{"compound": "Al2Te5 (aluminum telluride)", "space_group": "C2/m, no. 12", "method": "r²SCAN+rVV10", "mean on site force constant (Al) [N/m]": 127, "mean on site force constant (Te) [N/m]": 93}
{"compound": "La4RuAg intermetallic", "space_group": "F-43m, no. 216", "system": "99Ru Mössbauer spectrum", "method": "DFT (r2SCAN)", "isomer shift against Ru metal (Ru) [mm/s]": 0.20, "quadrupole coupling (Ru) [mm/s]": 0.43, "field gradient Vzz (Ru) [×10²¹ V/m²]": 5.60, "field gradient's asymmetry (Ru)": 0.00}
{"compound": "Cu2MoBr6 (copper molybdenum bromide)", "space_group": "R-3, no. 148", "method": "r²SCAN+rVV10", "remark": "without LO-TO splitting", "highest zone-center phonon [cm⁻¹]": 225}
{"compound": "WMoRuRh intermetallic", "space_group": "Pmmm, no. 47", "method": "DFT (r2SCAN)", "width of hyperbolic range [eV]": 0.00, "mean interband ε2 from 800 to 2500 nm": 33}
{"compound": "MgZnS2", "space_group": "Pmn21", "system": "holes", "method": "HSE06 + spin-orbit coupling", "highest power factor over relaxation time (300 K) [×10¹⁰ W/(m K² s)]": 12, "highest power factor over relaxation time (600 K) [×10¹⁰ W/(m K² s)]": 34, "highest power factor over relaxation time (900 K) [×10¹⁰ W/(m K² s)]": 54}
{"compound": "Cd2Ge2As3P", "space_group": "C2, no. 5", "system": "temp. 300 K", "method": "r²SCAN+rVV10", "lattice thermal conductivity within one 100 nm grain (a) [W/(m K)]": 2.7, "lattice thermal conductivity within one 100 nm grain (b) [W/(m K)]": 3.1, "lattice thermal conductivity within one 100 nm grain (c) [W/(m K)]": 3.0}
{"compound": "Mg2Te3 (magnesium telluride)", "space_group": "C2/c, no. 15", "system": "temp. 300 K", "method": "r²SCAN+rVV10", "frequency below which heat is carried in 100 nm grains (50%) [cm-1]": 42, "frequency below which heat is carried in 100 nm grains (90%) [cm-1]": 106}
{"compound": "BaSr intermetallic", "space_group": "P21/m, no. 11", "method": "DFT (r2SCAN)", "log moment slope with log volume": 0.26, "hydrostatic bulk modulus [GPa]": 9.8}
{"compound": "pyrochlore ytterbium titanate", "method": "revPBE", "bulk modulus [GPa]": 162, "experimental value": "bulk modulus = 219 GPa (high-pressure X-ray diffraction)"}
{"compound": "Sr3Pd2Cu2Ge4 (strontium palladium copper germanide)", "space_group": "Immm, no. 71", "method": "DFT (r2SCAN)", "electrons per atom (filled shells, Pd 4d)": 9.3, "band centre from the Fermi level (filled shells, Pd 4d) [eV]": -3.52, "electrons per atom (filled shells, Cu 3d)": 9.8, "band centre from the Fermi level (filled shells, Cu 3d) [eV]": -3.15, "electrons per atom (filled shells, Ge 4s)": 1.6, "band centre from the Fermi level (filled shells, Ge 4s) [eV]": -8.65}
{"compound": "Sr2ZnPBi", "space_group": "Cmc21, no. 36", "method": "DFT (PBEsol)", "shear modulus (Hill average) [GPa]": 24.17, "Young's modulus (Hill average) [GPa]": 60.50, "Poisson's ratio (Hill average)": 0.252}
{"compound": "TbBiBr6 (terbium bismuth bromide)", "space_group": "C2, no. 5", "method": "r²SCAN+rVV10", "electron mass (along [101]) [m_e]": 0.99, "electron mass (along b) [m_e]": 3.3, "electron mass (at 3° from [10−1]) [m_e]": 4.8}
{"compound": "CsKTeF6", "space_group": "P312, no. 149", "method": "DFT (r2SCAN)", "calculated band gap [eV]": 4.5}
{"compound": "wurtzite indium antimonide", "system": "pressurized to 1 GPa", "method": "hybrid DFT (HSE06)", "remark": "doubtful: it includes the strain energy of another functional's geometry", "enthalpy relative to the rocksalt structure [meV/atom]": -170.0}
{"compound": "Ti5S8", "space_group": "C2/m", "method": "DFT (r2SCAN)", "formation energy [eV per atom]": -1.6}
{"compound": "AgHg2BSe4", "space_group": "I-4, no. 82", "system": "holes", "method": "HSE06 + spin-orbit coupling", "Seebeck coefficient at 900 K (doping 1e+18 per cm³) [μV/K]": 40, "Seebeck coefficient at 900 K (doping 1e+19 per cm³) [μV/K]": 491, "Seebeck coefficient at 900 K (doping 1e+20 per cm³) [μV/K]": 325, "Seebeck coefficient at 900 K (doping 1e+21 per cm³) [μV/K]": 164}